Computed values

Within r2SCAN+U, FeCuNa2O4 in No. 10 is found to have a cell volume per atom of 10.3 Å^3/atom.
Within r2SCAN+SOC, TaNi5 in P-62m (-3% uniaxial strain along [0001]) is found to have a cell volume per atom of 11.3 Å^3/atom.
Within r2SCAN+U, Ni3CuO4 in No. 65 is found to have a cell volume per atom of 9.3 Å^3/atom.
SnZnAu2Sr in No. 22 (F222 order) was studied in PET-OMat-S (machine-learned potential), where its cell volume per atom equals 23.9 Å^3/atom.
ordered In2.5Al0.5O2 in No. 164 was studied in r2SCAN meta-GGA, where its cell volume per atom equals 16.4 Å^3/atom.
rubidium manganate(VI) in No. 62 was studied in r2SCAN+U, where its cell volume per atom equals 18.4 Å^3/atom.
NbZrAg3S5 in No. 7 was studied in r2SCAN+rVV10, where its cell volume per atom equals 20.4 Å^3/atom.
MgPtSn2 in R-3m was studied in r2SCAN meta-GGA, where its cell volume per atom equals 22.9 Å^3/atom.
Within DFT-LDA, Rh3Nb in No. 221 (-3% biaxial strain in the (111) plane) is found to have a cell volume per atom of 13.4 Å^3/atom. Experiment gives unstrained Rh3Nb (Pm-3m) a volume of 14.43 Å³/atom (diffraction).
Within r2SCAN+U+rVV10, CrPbRbCl6 in No. 149 is found to have a cell volume per atom of 31.1 Å^3/atom.
Al2Cu2Ti in No. 139 was studied in rev-vdW-DF2, where its cell volume per atom equals 14.3 Å^3/atom.
Hg3BeSeTe3 in No. 38 (at 3 GPa) was studied in MS2, where its cell volume per atom equals 28.1 Å^3/atom.
Mn3CaK4F12 in No. 229 was studied in r2SCAN+U, where its cell volume per atom equals 15.3 Å^3/atom.
GaFe3Mn in No. 11 was studied in r2SCAN meta-GGA, where its cell volume per atom equals 12.6 Å^3/atom.
AgNi5 in No. 65 was studied in DFT (PBEsol), where its cell volume per atom equals 11.4 Å^3/atom.
Within HSE06 hybrid DFT, Au2InSb in No. 6 (-1.5% uniaxial strain along [010]) (remark: doubtful: it relaxed to a cell whose proportions differ from the given one's by over 8%) is found to have a cell volume per atom of 21.9 Å^3/atom.